formula & space group & system & functional & remark & result & experiment \\
\hline
Nb$_6$AlSb & Pm-3 & 121Sb Mössbauer spectrum & r²SCAN & - & Sb isomer shift δ (vs. InSb) 3.14 mm/s; Sb quadrupole interaction eQV_zz 0.00 mm/s & - \\
Ta$_5$MoN$_6$ & P-6 & neutral Mo-on-Ta antisite (site 3 of 4), 36 atoms per supercell, pure elements as reference & HSE & doubtful: it includes the strain energy of another functional's geometry & formation enthalpy 2.76 eV & - \\
TiSnTe$_2$ & R-3m & - & r2SCAN+rVV10 & - & shortest Ti–Te distance 2.74 angstrom; shortest Sn–Te distance 3.14 angstrom & - \\
HfFeAl & P-62m & - & r²SCAN & - & T$_{Curie}$ 527 K; T$_{ord}$ (mean field) 695 K; T$_{CW}$ -453 K; magnon bandwidth 386 meV & - \\
YNiAs & P-6m2 & - & r²SCAN & - & (ρλ)_max (worst transport axis) 16.7 ×10⁻¹⁶ Ω m² & - \\
Tl$_3$Pu$_2$Br$_8$ & C2/m & - & r2SCAN+U & - & atomic volume 39.5 Å^3/atom & - \\
TaPdGe$_2$ & P4/nmm & - & GGA-PBEsol & without LO-TO splitting & highest Γ-point phonon frequency 261 cm⁻¹ & - \\
Zn$_2$Si$_2$P$_3$Sb & C2 & - & SevenNet-l3i5 (machine-learned potential) & - & lowest zone-centre optic mode frequency (negative when imaginary) 83.46 cm⁻¹ & - \\
VF3 & C2/c & - & r2SCAN+SOC & - & spin magnetization 0.46 T & - \\
IrN$_2$ & P2$_1$/c & holes in the valence band & r2SCAN+SOC & The undoped crystal's own electrons and holes change the coefficient by 10 μV/K or more up to 10¹⁹ per cm³ at 600 K and up to 10²⁰ at 900 K, and the second set's often at heavier doping and lower temperature too. Those values hang on the gap, and on giving electrons and holes the same relaxation time. r2SCAN usually makes a gap too narrow. HSE06 gives these bands a gap of 1.10 eV & thermoelectric power (TEP) at 300 K with doping of 1e+18 per cubic centimetre 463 uV/K; thermoelectric power (TEP) at 300 K with doping of 1e+19 per cubic centimetre 278 uV/K; thermoelectric power (TEP) at 300 K with doping of 1e+20 per cubic centimetre 164 uV/K; thermoelectric power (TEP) at 300 K with doping of 1e+21 per cubic centimetre 65 uV/K & - \\
In2Ga2As3Sb & P3m1 & -0.5% biaxial strain in the (0001) plane & GGA-PBEsol & - & lowest zone-centre optic mode frequency (negative when imaginary) 27.12 cm⁻¹ & - \\
P-6m2 LiPd(10-11) on Pnma SrV2O6(001) & - & - & r2SCAN+rVV10 with HSE06 band edges & this method failed a lab check: a barrier's change between two metals on one substrate & Schottky barrier to the conduction band 0.57 eV; Schottky barrier to the valence band 3.64 eV & - \\
a-Ta$_{0.62}$Si$_{0.38}$O$_{2.31}$ & - & - & r2SCAN+rVV10 & a learned potential made the glass & density ρ 5.606 g/cm³; E-modulus 76.404 GPa; mean cation coordination number 4.891; average nearest-neighbor bond length 1.837 angstrom; formation energy -2.995 eV atom⁻¹ & - \\
SnZn$_5$S$_2$Se$_4$ & C2/m & - & PET-MAD-S 1.6 (machine-learned potential) & - & ΔE$_f$ -0.57 eV atom⁻¹ & - \\
M'-YTaO$_4$ & - & - & r²SCAN & - & density ρ 7.53 g/cm³; decomposition energy (negative if stable) -67 meV per atom; cohesive energy per atom 7.47 eV atom⁻¹ & YTaO4 (M' monoclinic, P2/c): density = 7.55 g/cm³ (lightly doped phosphor) \\
Mg$_2$GeO$_4$ & Fd-3m & - & HSE & - & magnetic moment per atom 0.00 μB/atom & - \\
Gd2CuO4 & Cmce & - & r²SCAN & - & vibrational free energy at 50 K 54 meV per atom; vibrational free energy at 100 K 52 meV per atom; vibrational free energy at 200 K 41 meV per atom; vibrational free energy at 298 K 21 meV per atom; vibrational free energy at 600 K -78 meV per atom; vibrational free energy at 1000 K -266 meV per atom & - \\
Cs$_2$S$_2$O$_6$ & P6$_3$mc & - & r²SCAN & - & electron density-of-states effective mass 1.0 m_e; effective DOS N$_c$ (T = 300 K) 2.7e+19 cm⁻³; CB1–CB2 separation 0.00 eV; valence-band hole effective mass 3.4 m_e; hole density-of-states effective mass 4.1 m_e; effective density of states in the valence band at 300 K 2.1e+20 cm⁻³ & - \\
CoPt$_8$ & I4/mmm & - & r²SCAN & - & maximum phonon frequency 200 cm⁻¹; arithmetic mean of the phonon frequencies 128 cm⁻¹; equivalent Debye temperature for the first phonon frequency moment 245 K; largest frequency gap in the phonon band structure 0 cm⁻¹; zero-point vibrational energy 23.8 meV per atom; specific heat capacity at constant volume c$_V$ (T = 298 K) 0.134 J g⁻¹ K⁻¹ & - \\
CaGaAlS$_4$ & P4/nbm & - & GGA-PBEsol & - & ΔE$_f$ -1.29 eV atom⁻¹ & - \\
WPtCd & P4/nmm & - & GGA-PBEsol & - & ΔE$_f$ -0.17 eV atom⁻¹ & - \\
CuCo$_3$(PO$_4$)$_4$ & Pm & - & r2SCAN+U & - & atomic volume 11.4 Å^3/atom & - \\
NaAcCd$_2$O$_4$ & I4/mmm & - & r²SCAN & - & V$_{zz}$ at the Na nucleus -0.63 ×10²¹ V/m²; sodium electric field gradient (EFG) asymmetry parameter 0.00; abs(C$_Q$) for Na 1.57 MHz; highest-frequency Na NQR line 0.787 MHz; V$_{zz}$ at the Cd nucleus -0.59 ×10²¹ V/m²; cadmium electric field gradient (EFG) asymmetry parameter 0.00 & - \\
Rb$_6$MgS$_4$ & P6$_3$mc & - & r2SCAN+rVV10 & without LO-TO splitting & highest Γ-point phonon frequency 303 cm⁻¹ & - \\
AlB2-type USi$_2$(11-20) surface & - & - & r²SCAN & - & surface energy per unit area 1.16 J/m^2 & - \\
Zr4Al11Ge & Pmmm & - & r²SCAN & - & G-modulus 84.1 GPa; E-modulus 201 GPa; Poisson's ratio 0.20; density ρ 4.44 g/cm³; incompressibility K 110 GPa; elastic anisotropy (universal index) 0.07 & - \\
BaPdAgSb$_2$ & P4/nmm & - & r2SCAN+rVV10 & - & Drude plasma energy ħΩ_p 3.74 eV; rms band velocity at the Fermi level 6.02 ×10⁵ m/s; figure of merit ρ$_{0λ}$ 22.5 ×10⁻¹⁶ Ω m²; minimum plasma frequency 2.73 eV; maximum plasma frequency 4.16 eV; resistivity × MFP along the best axis 18.8 ×10⁻¹⁶ Ω m² & - \\
FeCoPtNi & Pmmm & (001) biaxial strain, ε = -0.5% & GGA-PBEsol & - & magnetic moment per atom 1.38 μB/atom & unstrained Fe0.25Co0.25Ni0.25Pt0.25 (alloy, Fm-3m): saturation moment per atom = 1.464 μB (magnetization isotherm at 50 K) \\
monoclinic HfMo$_2$O$_8$ & C2/c & Fe replacing Hf & r2SCAN with HSE06 band edges & - & double acceptor level (-1/-2) above E$_v$ 3.70 eV & - \\
Au$_2$AgIn$_2$ & Pmmn & neutral native In interstitial, 30 atoms per supercell, pure elements as reference & BEEF-vdW & doubtful: it includes the strain energy of another functional's geometry & formation enthalpy 1.16 eV & - \\
tetragonal LaSF(001)/monoclinic Al$_2$O$_3$(100) & - & - & r2SCAN+rVV10 & - & work of separation W$_{sep}$ 0.35 J/m^2; closest atomic contact across the interface 2.76 angstrom; interface dipole Δ -0.32 eV & - \\
AlSnTaO$_6$ & P-31c & - & r²SCAN & - & atomic volume 10.7 Å^3/atom & - \\